First-principles data

Crystal, Symmetry, Functional, Result, experiment
Sb3AsS6, P2_1/m, r²SCAN+rVV10 shifted to the HSE06 gap, principal refractive index at 589 nm (axis inclined 16° to c) 3.18; RI at 589 nm (vibration direction 28° from a) 4.12; refractive index at 589 nm for light polarized along b 4.19, -
Nd2C3N6, C2/m, r²SCAN shifted to the HSE06 gap, refractive index at 589 nm for light polarized along b 1.81; RI at 589 nm (vibration direction 3° from a) 1.86; n(589 nm) nearly ⊥ ab 2.63, -
LiLa2SbO6, P21/c, r²SCAN shifted to the HSE06 gap, principal refractive index at 589 nm (axis inclined 24° to c) 1.99; refractive index at 589 nm for light polarized along b 2.01; RI at 589 nm (vibration direction 11° from a) 2.02, -
Li2TiF6, P42/mnm, r²SCAN shifted to the HSE06 gap, ordinary refractive index at 589 nm 1.56; refractive index nc at 589 nm 1.59, -
TaGdPb2O6, C2/m, r²SCAN shifted to the HSE06 gap, refractive index at 589 nm for light polarized along b 2.42; principal refractive index at 589 nm (axis inclined 16° to c) 2.43; RI at 589 nm (vibration direction 19° from a) 2.49, -
Pb2In2Si2O9, Pna21, r²SCAN shifted to the HSE06 gap, refractive index for 589 nm light polarised parallel to the a-axis 1.98; refractive index at 589 nm for light polarized along b 1.97; refractive index nc at 589 nm 1.95, -
C11H13ON4Cl, P1, r²SCAN+rVV10 shifted to the HSE06 gap, RI at 589 nm (vibration direction 41° from a) 1.56; refractive index at 589 nm for light polarized at 39° to b 1.83; principal refractive index at 589 nm (axis inclined 43° to c) 2.01, -
PtPb2O4, Pbam, r²SCAN shifted to the HSE06 gap, refractive index for 589 nm light polarised parallel to the a-axis 2.67; refractive index at 589 nm for light polarized along b 2.76; refractive index nc at 589 nm 2.81, -
Sr8Cr3N8, C2/m, r²SCAN shifted to the HSE06 gap, RI at 589 nm (vibration direction 30° from a) 2.33; refractive index at 589 nm for light polarized along b 2.60; principal refractive index at 589 nm (axis inclined 13° to c) 2.84, -
Ba3Po2Se, P-3m1, r²SCAN+rVV10 shifted to the HSE06 gap, ordinary refractive index at 589 nm 2.65; refractive index nc at 589 nm 2.64, -
TiBaO3, C2/c, r²SCAN shifted to the HSE06 gap, refractive index at 589 nm for light polarized along b 1.98; RI at 589 nm (vibration direction 21° from a) 2.02; principal refractive index at 589 nm (axis inclined 20° to c) 2.08, "TiBaO3 (P4mm): refractive index 2.4 (single crystal, at 633 nm, in the basal plane)"
TlAuVCl6, P1, r²SCAN+U+rVV10 shifted to the HSE06 gap, RI at 589 nm (vibration direction 65° from a) 2.12; refractive index at 589 nm for light polarized at 26° to b 2.15; RI at 589 nm (vibration direction 38° from a) 2.54, -
PmK3Sb2Te6, C2/m, r²SCAN+rVV10 shifted to the HSE06 gap, index of refraction at 589 nm for light polarized perpendicular to the ab-plane 3.42; refractive index at 589 nm for light polarized along b 5.40; refractive index for 589 nm light polarised parallel to the a-axis 5.55, -
SnNiMgO4, Imma, r²SCAN+U shifted to the HSE06 gap, refractive index for 589 nm light polarised parallel to the a-axis 1.88; refractive index at 589 nm for light polarized along b 1.91; refractive index nc at 589 nm 1.91, -
C12H17NO3S, P-1, r²SCAN+rVV10 shifted to the HSE06 gap, refractive index at 589 nm for light polarized at 55° to b 1.56; RI at 589 nm (vibration direction 21° from a) 1.75; principal refractive index at 589 nm (axis inclined 31° to c) 1.80, -
PuLaBa2O6, P2_1/c, r²SCAN shifted to the HSE06 gap, n(589 nm) nearly ⊥ ab 2.04; refractive index at 589 nm for light polarized along b 2.05; RI at 589 nm (vibration direction 3° from a) 2.06, -
Li3VP2O8, P-1, r²SCAN+U shifted to the HSE06 gap, principal refractive index at 589 nm (axis inclined 25° to c) 1.69; refractive index at 589 nm for light polarized at 56° to b 1.73; RI at 589 nm (vibration direction 29° from a) 1.78, -
Na2SrHgF8, P2/m, r²SCAN shifted to the HSE06 gap, refractive index at 589 nm for light polarized along b 1.63; RI at 589 nm (vibration direction 35° from a) 1.47; principal refractive index at 589 nm (axis inclined 40° to c) 2.25, -
GeOSe, P2_1/c, r²SCAN+rVV10 shifted to the HSE06 gap, refractive index at 589 nm for light polarized along b 1.95; refractive index at 589 nm nearly normal to the bc plane 2.20; principal refractive index at 589 nm (axis inclined 3° to c) 2.59, -
(NH4)2CuBr4·2H2O, P4_2/mnm, r²SCAN+rVV10 shifted to the HSE06 gap, ordinary refractive index at 589 nm 1.84; refractive index nc at 589 nm 1.76, "refractive index 1.77 (powder, at 589 nm, in the basal plane, grain immersion in white light), refractive index 1.725 (powder, at 589 nm, along c, grain immersion in white light)"
TlPbMnCl6, P1, r²SCAN+U+rVV10 shifted to the HSE06 gap, RI at 589 nm (vibration direction 49° from a) 1.98; RI at 589 nm (vibration direction 46° from a) 2.44; refractive index at 589 nm for light polarized at 27° to b 2.59, -
ErLa2Rb3Se6, C2/m, r²SCAN+rVV10 shifted to the HSE06 gap, index of refraction at 589 nm for light polarized perpendicular to the ab-plane 2.27; refractive index at 589 nm for light polarized along b 2.43; refractive index for 589 nm light polarised parallel to the a-axis 2.43, -
C12H38CuN16O12, P-1, r²SCAN+rVV10 shifted to the HSE06 gap, refractive index at 589 nm for light polarized at 28° to b 1.63; n(589 nm) nearly ⊥ ab 1.70; RI at 589 nm (vibration direction 13° from a) 1.81, -
BaZr4(AsO4)6, R-3, r²SCAN shifted to the HSE06 gap, ordinary refractive index at 589 nm 1.72; refractive index nc at 589 nm 1.75, -
La2NiGaO6, P21/c, r²SCAN+U shifted to the HSE06 gap, RI at 589 nm (vibration direction 59° from a) 2.87; refractive index at 589 nm for light polarized along b 2.91; principal refractive index at 589 nm (axis inclined 25° to c) 3.29, -
SnRhTe, P2_1/c, r²SCAN shifted to the HSE06 gap, refractive index at 589 nm for light polarized along b 4.67; RI at 589 nm (vibration direction 12° from a) 4.50; principal refractive index at 589 nm (axis inclined 15° to c) 4.99, -
UAgBa2S5, Cmc2_1, r²SCAN+rVV10 shifted to the HSE06 gap, refractive index for 589 nm light polarised parallel to the a-axis 2.83; refractive index at 589 nm for light polarized along b 2.94; refractive index nc at 589 nm 2.56, -
LaK5O4, Immm, r²SCAN shifted to the HSE06 gap, refractive index for 589 nm light polarised parallel to the a-axis 1.84; refractive index at 589 nm for light polarized along b 1.80; refractive index nc at 589 nm 1.84, -
HgCuBaF6, C2, r²SCAN shifted to the HSE06 gap, RI at 589 nm (vibration direction 41° from a) 1.52; refractive index at 589 nm for light polarized along b 1.53; principal refractive index at 589 nm (axis inclined 49° to c) 1.58, -
C15H15NO2, P-1, r²SCAN+rVV10 shifted to the HSE06 gap, RI at 589 nm (vibration direction 30° from a) 1.62; principal refractive index at 589 nm (axis inclined 53° to c) 2.13; refractive index at 589 nm for light polarized at 40° to b 2.77, -
AgBSe2, P2_1, r²SCAN+rVV10 shifted to the HSE06 gap, RI at 589 nm (vibration direction 11° from a) 2.73; refractive index at 589 nm for light polarized along b 2.81; principal refractive index at 589 nm (axis inclined 15° to c) 3.27, -
K3Ca3IO8, R-3m, r²SCAN shifted to the HSE06 gap, ordinary refractive index at 589 nm 1.73; refractive index nc at 589 nm 1.71, -